Crystal	Space group	System	Method	Remark	Result	experiment
LaAg12	I4/mmm	-	r2SCAN	-	unscreened Drude plasma energy 4.32 eV; smallest principal value of unscreened ħω_p 3.48 eV; lowest plasmon frequency 7.70 eV; −ε1/ε2 at 633 nm 1.4; αs (opaque sample) 23 %; T_lum (film thickness 10 nm) 36 %	-
NiRhIrPd	P4mm	-	r2SCAN	-	mean net atomic charge of Ni from Bader analysis 0.29 e; mean net atomic charge of Rh from Bader analysis 0.07 e; mean net atomic charge of Ir from Bader analysis -0.18 e; mean net atomic charge of Pd from Bader analysis -0.18 e	-
Sc7SnS5	Cmcm	-	HSE06	-	theoretical band gap Eg 0.0 eV	-
Cu2Te2Se5	C2/m	-	r2SCAN+rVV10	-	density of states at the Fermi level with spin-orbit coupling 0.19 per eV per atom	-
Sr4Cu3Zn	Pmm2	-	r2SCAN	-	V/N 29 Å³ per atom	-
CoGa5	I4/mcm	-	r2SCAN	-	cobalt electric field gradient (Vzz) -0.81 ×10²¹ V/m²; Co quadrupolar asymmetry parameter ηQ 0.00; Co quadrupolar coupling magnitude 8.22 MHz; frequency of the uppermost Co NQR line 1.76 MHz	-
Ba3LaY3O9	R3	-	r2SCAN	doubtful	harmonic mean of the directional hole effective masses 1.681 mₑ	-
Ga2Al3P5	R3m	at 2 GPa	r2SCAN	-	lowest optical phonon frequency at Γ (imaginary shown as negative) 68.10 1/cm; average high-frequency dielectric constant 8.051; long-wavelength refractive index n∞ averaged over polarisation directions 2.837; optical anisotropy Δn (ne − no) -0.017	-
ZrTiSbAs	P-3m1	-	r2SCAN	-	Drude plasma frequency 2.28 eV; r.m.s. Fermi speed 3.35 ×10⁵ m/s; ρ0λ product 34.3 ×10⁻¹⁶ Ω m²; smallest intraband plasma frequency 1.90 eV; maximum plasma energy ħω_p 2.45 eV; resistivity × MFP along the best axis 29.7 ×10⁻¹⁶ Ω m²	-
A-La2O3	-	sheared by +1.8% between the [1-100] and [0001] axes	PBEsol	-	strain energy per atom 1.051 meV/atom; stress in shear 1.183 GPa	-
LiCo6Ge6(10-11) surface	P6/mmm	3.7 Å thick film	PBEsol	-	work function φ 4.7 eV	-
YBiRu2O7	Imma	-	r2SCAN	-	effective mass of electrons 2.20 mₑ	-
Cu2Ga2SeSTe2	C2	-	LDA	-	V/N 23 Å³ per atom	-
ZrHfSn	P4/nmm	-	HISS	-	theoretical band gap Eg 0.0 eV	-
Mn3SnO8	P2	-	r2SCAN+U	-	electron density-of-states effective mass 1.8 mₑ; NC (300 K) 5.9e+19 cm^-3; energy offset of the next same-spin conduction band 0.63 eV; hole effective mass 3.9 mₑ; hole density-of-states effective mass 5.7 mₑ; effective density of states at the valence band edge at 300 K 3.4e+20 cm^-3	-
Ru2NiSn3	Cmmm	-	BEEF-vdW	-	density of states within about 0.2 eV of the Fermi energy 0.627 states/eV per atom	-
RbTmS2	R-3m	valence-band holes	r2SCAN + SOC	-	thermoelectric power at 300 K and a carrier density of 1e+18 cm⁻³ 501 μV K⁻¹; thermoelectric power at 300 K and a carrier density of 1e+19 cm⁻³ 309 μV K⁻¹; thermoelectric power at 300 K and a carrier density of 1e+20 cm⁻³ 154 μV K⁻¹; thermoelectric power at 300 K and a carrier density of 1e+21 cm⁻³ 46 μV K⁻¹	-
SrAgP	P63/mmc	iron-for-silver substitution	r2SCAN with HSE06 band edges	-	E(1+/0) - E_VBM 0.11 eV; E_CBM - E(1+/0) 0.78 eV	-
Mo2Ag2Cu	I4mm	-	r2SCAN+SOC	-	V/N 15 Å³ per atom	-
HgScTc2O8	P-3m1	-	r2SCAN+rVV10	-	total magnetic moment per atom 0.1 μ_B/atom	-
SrCa3Sb4N4	Cm	-	PET-OMAD-S (machine-learned potential)	-	bulk modulus K 53 GPa	-
BaLaV2O5	P4/mmm	-	MACE-MPA-0 (machine-learned potential)	without LO-TO splitting	highest Γ-point phonon frequency 392 1/cm	-
ScCoSn2	Cmcm	-	r2SCAN	-	n(Sn 5p) per atom summed over filled states 2.9; centroid of the occupied Sn 5p PDOS (EF = 0) -3.79 eV	-
K2HgGeSe4	I-42m	-	r2SCAN+SOC	doubtful: it includes the strain energy of another functional's geometry	E_f -0.8 eV atom⁻¹	-
TiPd6Al5	Immm	-	r2SCAN	-	titanium electric field gradient (Vzz) 0.91 ×10²¹ V/m²; Ti quadrupolar asymmetry parameter ηQ 0.29; Ti quadrupolar coupling magnitude 5.41 MHz; frequency of the uppermost Ti NQR line 1.15 MHz	-
Ni3Pt2(2 0 -1) surface	P-1	-	r2SCAN	-	work function φ 5.1 eV	-
inverse spinel NiFe2O4	Imma	temperature: 600 K	r2SCAN+U	-	third-order force as a percentage of the second-order force for classical thermal displacements 25; four-phonon percentage of the total scattering rate of heat-carrying phonons 8; coherence contribution to lattice thermal conductivity in percent 5	-
titanite-type CaGe2O5	C2/c	-	SevenNet-l3i5 (machine-learned potential)	-	V/N 12 Å³ per atom	CaGe2O5 (P1): volume 11.28 Å³/atom (diffraction)
Ag2B	P63/mmc	-	AM05	-	density of states within about 0.4 eV of the Fermi energy 0.345 states/eV per atom	-
FeNbO4	P21/c	-	r2SCAN+U	-	theoretical band gap Eg 2.3 eV	FeNbO4 (phase not stated): band gap 2.05 eV (indirect, photoelectrolysis quantum efficiency)
C18H12F4MnN2O6	P-1	-	r2SCAN+rVV10	-	bandgap pressure coefficient αP -115 meV/GPa; theoretical band gap volume deformation potential 2.12 eV; theoretical derivative of the smallest direct gap with respect to ln V 1.93 eV; slope of ln(magnetic moment) vs. ln(volume) -0.01; inverse volume compressibility 18.5 GPa	-
Ta2V4W5	P-1	-	r2SCAN	-	N(EF) 0.89 per eV per atom	-